- HfSiO4 (hafnon, I41/amd, 24 atoms per cell): unit-cell volume (measured) 258 Å³
- CoFeMnSi (F-43m, 16 atoms per cell, powder XRD): unit-cell volume (measured) 181 Å³
- Li3AlN2 (Ia-3, 96 atoms per cell, diffraction): unit-cell volume (measured) 852 Å³
- Cu (face-centered cubic, Fm-3m, 4 atoms per cell, 300 K): unit-cell volume (measured) 47 Å³
- CoHgSb2H18C6Se5N4 (P-1, 74 atoms per cell, 296 K, diffraction): unit-cell volume (measured) 928 Å³
- Dy9Sb5O5 (P4/n, Z = 2, 296 K, diffraction): unit-cell volume (measured) 852 Å³
- Sm3OsO7 (Pna21, 88 atoms per cell, diffraction): unit-cell volume (measured) 1180 Å³
- NbSbRu (F-43m, 12 atoms per cell, experimental value quoted from Evers et al.): unit-cell volume (measured) 231 Å³